Simulation summary

Task: estimate the r2SCAN result for the (100) surface of Bi<sub>2</sub>Pd(SeO<sub>3</sub>)<sub>4</sub> in P2<sub>1</sub>/c (O-terminated, with BiO beneath).
Answer: change in distance of the outermost O atoms from the slab midplane on relaxation 0.00 Å

Q: What does r2SCAN+U give for La<sub>2</sub>Cu<sub>2</sub>O<sub>5</sub> in Pbam?
A: The maximum local magnetic moment is 0.64 μ_B and the magnetization is 0.00 T.

Task: estimate the LDA result for ilmenite cadmium titanium oxide (at 8 GPa).
Answer: theoretical band gap 2.99 eV
In the lab, CdTiO3 (R-3) shows a band gap of 3.98 eV (film, 125.07 nm, UV-Vis transmission).

Task: estimate the r2SCAN result for FeIr2Pd in R3m.
Answer: closest Fe–Ir contact distance 2.58 Å and nearest-neighbour Pd–Pd distance 2.72 Å